crystal, symmetry, system, theory, remark, highest zone-center phonon frequency [cm-1], lab value
NaCsPH, P3m1, -, r2SCAN+D4, without LO-TO splitting, 2241, -
CuCsSe, Cmcm, -, DFT (PBEsol), without LO-TO splitting, 339, -
beryllium selenide (BeSe), P-3m1, -, r2SCAN+D3(BJ), without LO-TO splitting, 517, "BeSe (F-43m): highest zone-centre phonon 501 cm⁻¹ (film, Raman scattering)"
SnSe, Fmm2, at 2 GPa, r2SCAN+rVV10, without LO-TO splitting, 165, -
Al2CuSc, P4/mmm, -, hybrid DFT (HSE06), without LO-TO splitting, 355, -
CaV2O5, Pmmn, -, PBEsol+U, without LO-TO splitting, 929, highest zone-centre phonon 956 cm⁻¹ (unpolarized infrared reflectivity)
SnSc4O2Se, P-6m2, -, DFT (PBEsol), without LO-TO splitting, 413, -
TaW7, P4/mmm, -, EAM (force field), without LO-TO splitting, 229, -